DFT results

DFT-HSE06 run on SrSn₂Se₃ (Immm), +2.4% strain applied along the [010] axis finished: V/N = 29.2 Å³ per atom
DFT-PBEsol run on rhombohedral CdTiO₃ finished: V/N = 11.8 Å³ per atom [experiment: volume 11.85 Å³/atom (diffraction)]
DFT-r2SCAN run on Cu₄SnGe (Cmcm) finished: V/N = 14.4 Å³ per atom
DFT-r2SCAN run on SbO2 (Pna21) finished: V/N = 13.0 Å³ per atom [experiment: volume 12.81 Å³/atom (diffraction)]
DFT-r2SCAN run on Mg₄SeO₃ (Pm-3m) finished: V/N = 12.5 Å³ per atom
rVV10 run on Ti2ZrS4Se2 (P3m1), +0.5% biaxial strain in the (0001) plane finished: V/N = 21.9 Å³ per atom
DFT-r2SCAN run on SrRhSn (C2/m) finished: V/N = 26.2 Å³ per atom
DFT-r2SCAN run on La₅AuIn₂ (Pbam) finished: V/N = 32.1 Å³ per atom
DFT-PBEsol run on MgZnCdGe3As6 (P1) finished: V/N = 24.0 Å³ per atom
DFT-r2SCAN run on Co₅PdNi₂ (R3m), at a pressure of 10 GPa finished: V/N = 10.9 Å³ per atom
PET-MAD-S 1.6 (machine-learned potential) run on Pd3Pt (I4/mmm) finished: V/N = 15.0 Å³ per atom
r²SCAN+rVV10 run on RbYTe2 (P63/mmc) finished: V/N = 36.8 Å³ per atom